Calculated properties

When Al$_4$ScN$_5$ (space group I$\bar{4}$m2, no. 119) is calculated with LDA (remark: doubtful: it includes the strain energy of another functional's geometry), the heat of formation is -1.92 eV/atom. When Rb3Na(CO3)2 (space group P-3m1) is calculated with r2SCAN, the heat of formation is -1.87 eV/atom. We ran r²SCAN+rVV10 on Pt$_2$CoTi$_2$Si$_4$ (space group P$\bar{3}$m1, no. 164) and found that its heat of formation is -0.66 eV/atom. We ran r2SCAN on SrLiAsO$_4$ (space group P31c, no. 159) and found that its heat of formation is -2.34 eV/atom. We ran r2SCAN on Al$_3$Nb$_4$Y$_2$N$_3$ (space group C2/c, no. 15) and found that its heat of formation is -0.99 eV/atom. We ran LDA on Cu$_4$Nb (space group I4/m, no. 87) (remark: doubtful: it includes the strain energy of another functional's geometry) and found that its heat of formation is 0.12 eV/atom. We ran PBEsol on Nb$_3$LaO$_9$ (space group Pna2$_1$, no. 33) and found that its heat of formation is -2.92 eV/atom. We ran r2SCAN on K2NpW3O12 (space group R-3m) and found that its heat of formation is -2.52 eV/atom. When TlRbTe (space group R3m, no. 160) is calculated with LDA (remark: doubtful: it includes the strain energy of another functional's geometry), the heat of formation is -0.56 eV/atom. We ran HSE06 on Mg2Sn3O8 (space group P4332) and found that its heat of formation is -1.99 eV/atom. When InYRb$_2$I$_6$ (space group R3, no. 146) is calculated with r²SCAN+rVV10, the heat of formation is -1.42 eV/atom. As measured, GaPd (P213) has a formation enthalpy of -143.2 kJ/mol (powder, direct synthesis calorimetry). We ran optB88-vdW on B20 GaPd and found that its heat of formation is -0.60 eV/atom.